Simulation summary

Formula & Space group & Case & Method & Remark & Result & expt. \\
\hline
InSn2Br5 & I4/mcm & electrons & r²SCAN + spin-orbit coupling & - & (PF/τ)_max (600 K, abs(S) ≥ 100 μV/K) 15 ×10¹⁰ W/(m K² s) & - \\
NiTi2(PO4)3 & R-3c & - & r²SCAN+U shifted to the HSE06 gap & - & static index of refraction (electronic only) 2.77; ion-clamped dielectric constant 7.68; optical constant n at 589 nm 1.77; birefringence in the long-wavelength limit 2.078; birefringence Δn at 589 nm 0.340; photon energy at which the direct absorption coefficient reaches 1 μm⁻¹ 0.50 eV & - \\
natrochalcite-type NaCo2Mo2O10H3 & - & - & r²SCAN+U & - & T$_{ord}$ (mean field) 13 K; Weiss temperature θ$_W$ -12 K; magnon energy bandwidth 2.6 meV; spin-wave velocity v$_{sw}$ (maximum) 1.5 km/s & - \\
Si$_{1-x}$Ge$_x$ (x = 0.40625)/Si$_{0.21875}$Ge$_{0.65625}$Sn$_{0.125}$ heterojunction on a (001) Si$_{0.25}$Ge$_{0.75}$ substrate & - & - & HSE06 + spin-orbit coupling & - & band offset CBM(Si$_{0.21875}$Ge$_{0.65625}$Sn$_{0.125}$) − CBM(Si$_{0.59375}$Ge$_{0.40625}$) 0.319 eV; band offset VBM(Si$_{0.59375}$Ge$_{0.40625}$) − VBM(Si$_{0.21875}$Ge$_{0.65625}$Sn$_{0.125}$) -0.519 eV; computed energy gap of Si$_{0.59375}$Ge$_{0.40625}$ 0.772 eV; computed energy gap of Si$_{0.21875}$Ge$_{0.65625}$Sn$_{0.125}$ 0.572 eV & - \\
BiTeCl & P3m1 & - & HSE06 & - & computed E$_{gap}$ 1.87 eV & BiTeCl (P63mc): band gap = 0.77 eV (an absorption edge that doping may raise slightly, at 5 K, by infrared transmission, on thin flakes) \\
amorphous CoNiNbSi alloy (atomic ratio Co:Ni:Nb:Si = 50:22:14:14) & - & - & r2SCAN & a learned potential made the glass & density ρ 8.309 g/cm^3; formation energy relative to the pure elements -0.105 eV/atom & - \\
orthorhombic Cs$_2$PbClI$_2$Br$_3$ & #42 & - & PET-OMat-S (machine-learned potential) & doubtful: the cell and its end members may not have kept one structure & energy of mixing ΔE$_{mix}$ (reference states: Cs$_2$PbClBr$_5$ and Cs$_2$PbClI$_5$, both in space group I4mm) 1.790 meV per atom & - \\
monoclinic NaCuRe$_2$O$_8$ & #12 & - & r2SCAN & - & E(VB) − E(VB−1) 1.02 eV & - \\
tetragonal CoPd$_2$Pt & #99 & - & r²SCAN + spin-orbit coupling & - & spin part of the magnetisation 0.63 T & - \\
cubic ordered InAs$_{0.75}$P$_{0.25}$ & #215 & for T = 300 K & r²SCAN+rVV10 & - & κ$_L$ 29 W/mK; lattice thermal conductivity without isotope scattering 29 W/mK; κ$_{lat}$ (grain size 100 nm) 7.0 W/mK; lattice thermal diffusivity 21 mm²/s; C$_V$/V 1.42 MJ/(m³ K); heat-capacity-weighted anharmonic phonon linewidth as a percentage of frequency 0.91 & - \\
orthorhombic LaTiSbO$_6$ & #33 & - & r2SCAN & - & c-axis electron effective mass 1.3 mₑ; electron effective mass along [010] 1.5 mₑ; conduction-band effective mass along a 1.9 mₑ & - \\
monoclinic Sr$_2$V$_2$O$_7$ & #12 & lanthanum incorporated on the strontium sublattice, in the growth environment that most promotes this defect & r²SCAN with HSE06 band edges & - & defect formation energy at the valence band maximum (q = +1) -2.30 eV; defect formation energy at the valence band maximum (q = 0) 1.73 eV; defect formation energy at the valence band maximum (q = -1) 7.32 eV & - \\
MnScThO5 & Pnma & - & r²SCAN+U & the magnetic order is undecided & net magnetization 0.00 μ_B/atom & - \\
monoclinic BiS$_2$ & #4 & - & r²SCAN+rVV10 & - & barrier height for polarisation switching, upper bound 8.4 meV per atom; polar double-well depth (upper bound) 8.4 meV per atom; upper limit on the intrinsic ferroelectric switching field E$_{sw}$ 22.2 MV/cm; energy difference ΔE (non-polar reference minus polar structure) 8.4 meV per atom & - \\
orthorhombic YGaS$_3$ & #62 & - & MACE-MPA-0+D3(BJ) (machine-learned potential) & - & bulk elastic modulus 86 GPa & - \\
Ba2BiIr3O12 & #12 & - & r2SCAN & - & density ρ 8.23 g/cm^3 & - \\
cubic Ti$_3$V$_3$N & #227 & - & r2SCAN & - & ħω_p (intraband, unscreened) 2.00 eV; lowest bulk plasmon energy 12.15 eV; total solar absorptance of an opaque surface 38 %; visible transmittance T$_{vis}$ at a film thickness of 10 nm 16 %; ⟨ε$_2$^inter⟩ (800–2500 nm) 53 & - \\
tetragonal BaRu$_2$Ga$_2$C & #123 & - & r2SCAN & - & mean Bader charge on barium atoms 1.18 e; mean Bader charge on ruthenium atoms -0.11 e; mean Bader charge on gallium atoms -0.02 e; mean Bader charge on carbon atoms -0.93 e & - \\
CrB-type NbB & #63 & - & HSE06 + spin-orbit coupling & - & undoped thermopower S at 300 K with relaxation time inversely proportional to the DOS 0 μV/K; undoped thermopower S at 600 K with relaxation time inversely proportional to the DOS -1 μV/K; undoped thermopower S at 900 K with relaxation time inversely proportional to the DOS -3 μV/K & - \\
tetragonal ScZrSi & #129 & neutral scandium vacancy, 24-atom supercell, referenced to the pure elements & HSE06 & doubtful: it includes the strain energy of another functional's geometry & formation energy 4.11 eV & - \\
C8H14CuO12 & P21 & - & r²SCAN+rVV10 & - & energy above hull (E$_{hull}$) 110 meV per atom; cohesive energy per atom 4.62 eV/atom; density ρ 2.03 g/cm^3 & - \\
tetragonal Y$_6$In$_3$O$_2$(001) & #139 & - & r2SCAN & - & E$_{ad}$ (intact N$_2$, r2SCAN) -1.21 eV & - \\
FePtO2 & R-3m & - & r²SCAN+U & - & log-log slope of magnetic moment versus volume 0.14; bulk modulus (K) 186 GPa & - \\
a-Si–Al–Ca–O–N (26.4 at.% Si, 7 at.% Al, 5.4 at.% Ca, 45.9 at.% O and 15.3 at.% N) & - & - & r²SCAN+rVV10 & a learned potential made the glass & vibrational specific heat (harmonic, T = 500 K) 0.952 J/g·K; vibrational specific heat (harmonic, T = 600 K) 1.01 J/g·K & - \\